Experimental results

composition & method & unit cell volume \\
\hline
C3H7O2N (P212121, 52 atoms per cell, 150 K, diffraction) & experiment & 423.8 Å³, or 8.15 Å³ per atom \\
Cs3Sb2Br9 (layered vacancy-ordered perovskite, P-3m1, Z = 1, 300 K, powder XRD) & experiment & 525.1 Å³, or 37.51 Å³ per atom \\
Ti3Sb (D8_m, I4/mcm, 32 atoms per cell) & experiment & 576.5 Å³, or 18.02 Å³ per atom \\
ErPbAu (F-43m, Z = 4, diffraction) & experiment & 300 Å³, or 25.00 Å³ per atom \\
C10H24CdCl2N4S2 (P-1, Z = 1, 293 K, diffraction) & experiment & 464.8 Å³, or 10.81 Å³ per atom \\
Y (β, bcc, Im-3m, 2 atoms per cell, phase stable above 1485 C) & experiment & 69.43 Å³, or 34.71 Å³ per atom \\
Co2MnGe (L2_1 Heusler, Fm-3m, 16 atoms per cell, bulk) & experiment & 189.4 Å³, or 11.84 Å³ per atom \\
TiCr2 (α, C15, MgCu2 type, Fd-3m, 24 atoms per cell, Ti-rich side of homogeneity range) & experiment & 334.9 Å³, or 13.95 Å³ per atom \\
CoF2 (P42/mnm, 6 atoms per cell, 293 K, diffraction) & experiment & 70.1 Å³, or 11.68 Å³ per atom \\
Dy5Sb3 (D8_8, P63/mcm, Z = 2) & experiment & 426.9 Å³, or 26.68 Å³ per atom \\
AgIn5Te8 (P-42m, Z = 1, polycrystal, powder X-ray diffraction) & experiment & 480.7 Å³, or 34.33 Å³ per atom \\
NdRuAsO (ZrCuSiAs type, tetragonal, P4/nmm, Z = 2, 300 K, powder XRD) & experiment & 137.5 Å³, or 17.18 Å³ per atom \\